Simulation summary

Bi1 Nb1 Se2 (space group R$\bar{3}$m); r2SCAN; electric field gradient V$_{zz}$ at Bi: 60.3 ×10²¹ V/m²; electric field gradient asymmetry η at the bismuth nucleus: 0.00; abs(C$_{Q}$) for Bi: 615 MHz; frequency of the uppermost Bi NQR line: 103 MHz; electric field gradient V$_{zz}$ at Nb: -7.45 ×10²¹ V/m²; electric field gradient asymmetry η at the niobium nucleus: 0.00
La2 Sc1 Y1 (space group P4/mmm); HSE06; calculated bandgap: 0.00 eV
O5 V2 (space group Cc), hole transport; r2SCAN with spin–orbit coupling; (S²σ/τ)_max at T = 300 K: 14 ×10¹⁰ W/(m K² s); (S²σ/τ)_max at T = 600 K: 23 ×10¹⁰ W/(m K² s); (S²σ/τ)_max at T = 900 K: 26 ×10¹⁰ W/(m K² s)
Au3Sn2Bi (space group P21/m); r2SCAN; ρλ product along the least favorable axis: 13.7 ×10⁻¹⁶ Ω m²
F14 Sr4 Zn3 (space group P$\bar{6}$2m); HSE06; calculated smallest direct band-gap energy E$_{g}$,dir: 7.46 eV; calculated SOC-corrected band gap: 7.40 eV
Cd1 Pd1 (space group Pnma); SevenNet-0 (machine-learned potential); mean atomic volume: 17.6 Å^3/atom; vs experiment: Cd1 Pd1 (P4/mmm): volume = 16.64 Å³/atom (diffraction)
N2 O11 Sr2 Ti6 (space group Cm); r2SCAN; DOS effective mass m$_{d}$* of the conduction band: 7.4 m₀; conduction band effective density of states N$_{c}$ at 300 K: 5.1e+20 per cm³; energy offset of the second conduction band from the first: 0.12 eV; effective mass of a hole (m*$_{h}$): 7.8 m₀; valence-band density-of-states effective mass: 6.8 m₀; N$_{V}$ (300 K): 4.4e+20 per cm³
rock-salt YbTe; rev-vdW-DF2; C33: 113 GPa; C44: 19.5 GPa; C66: 19.5 GPa